Computed values

EuRu2GeAs (I4mm) / DFT-r2SCAN / volume per atom 18 Å3/atom
MgNbRuAl (F-43m) / DFT-r2SCAN / volume per atom 15 Å3/atom
BaFe4O7 (P63/m), +2.25% strain applied along the [1-100] axis / MACE-MPA-0 (machine-learned potential) (remark: not the ground state) / volume per atom 14 Å3/atom; vs expt.: unstrained BaFe4O7 (P63/m): volume 13.27 Å³/atom (diffraction)
Mg2PdPt (Cmmm) / DFT-r2SCAN / volume per atom 16 Å3/atom